Compound  Space group  Case  Theory  Volume [Å³ per atom]  measured
LaCuPCl  No. 160  -  revPBE  33.5  -
rocksalt AgBr  No. 225  starting from the halite prototype  r2SCAN+D3(BJ)+SOC  23.6  volume = 24.07 Å³/atom (diffraction)
SrLaSi3  Cmcm  -  r²SCAN  24.0  -
Au2PdSn  No. 187  -  MACE-MPA-0 (machine-learned potential)  21.8  -